Computed values

TiRh2In intermetallic in Fm-3m / PET-OMAD-S (machine-learned potential) / volume 15.2 Å³ per atom
barium iridium phosphide (BaIr2P2) in I4/mmm / r2SCAN / volume 20.0 Å³ per atom [measured: volume = 19.58 Å³/atom (diffraction)]
yttrium carbide (Y2C) in R-3m, +1.5% biaxial strain in the (0001) plane / PET-OMat-S (machine-learned potential) / volume 23.4 Å³ per atom [measured: unstrained Y2C (R-3m): volume = 22.71 Å³/atom (diffraction)]
KNH2 in P21/m / HSE06+D3 / volume 12.4 Å³ per atom [measured: volume = 13.86 Å³/atom (diffraction)]